Computed values

HfV2Mo3 (Cmmm) was studied in DFT (PBEsol), where its minimum optical phonon frequency ω_min at the Γ point (imaginary modes negative) equals 126.7 cm-1, its e-ph coupling constant equals 0.624 and its conduction-electron mean free path at 300 K equals 5.050 nm.
TaTiW2 (P4/mmm) (1 + 1 superlattice) was studied in DFT (PBEsol), where its average DOS within approximately ±0.4 eV of the Fermi level equals 1.142 states/eV per atom, its G_VRH equals 71.59 GPa, its E_VRH equals 194.9 GPa, its Hill-averaged Poisson ratio equals 0.361, its longitudinal wave velocity of the polycrystalline aggregate equals 4.625 km/s and its polycrystalline transverse sound velocity equals 2.156 km/s.
TlCuNpTe3 (Cmcm) was studied in r2SCAN+rVV10, where its mean Bader charge on thallium atoms equals 0.53 e, its mean Bader charge on copper atoms equals 0.15 e, its mean Bader charge on neptunium atoms equals 1.66 e and its mean Bader charge on tellurium atoms equals -0.78 e.
A neutral missing tantalum atom (VTa) (site 1 of 3) in WNbTa₆C₈ (Immm) (32-atom supercell) was studied in DFT (PBEsol), where its average DOS within approximately ±0.4 eV of the Fermi level equals 0.306 states/eV per atom.
Al₃AgO₅ (Cm) was studied in DFT (r2SCAN), where its atomic volume equals 10.1 Å3/atom.
Within DFT (PBE), hcp Lu is found to have a rigidity modulus μ of the isotropic aggregate of 32.2 GPa, an isotropic Young's modulus of 78.5 GPa, a ν (polycrystalline) of 0.221, a single-crystal elastic constant C11 of 91.8 GPa, a single-crystal elastic constant C12 of 29.1 GPa and a single-crystal elastic constant C13 of 21.5 GPa. In experiments on it, the shear modulus is 27.2 GPa (hcp, 300 K), the Young's modulus is 68.6 GPa (hcp, 300 K), the Poisson's ratio is 0.261 (298 K), the C11 is 88.06 GPa (hcp, single crystal, 198 K), the C12 is 32 GPa (hcp, single crystal, 300 K, adiabatic) and the C13 is 28 GPa (single crystal, ultrasonic).
Within hybrid DFT (HSE06), Na₂PSeS₂ (C2/m) is found to have a theoretical band-gap energy of 3.54 eV.
Within optB88-vdW, a neutral Al interstitial in InGa5Al2N8 (P-4m2) (32-atom cell, from the pure elements) (remark: doubtful: it includes the strain energy of another functional's geometry) is found to have an energy of formation of 6.05 eV.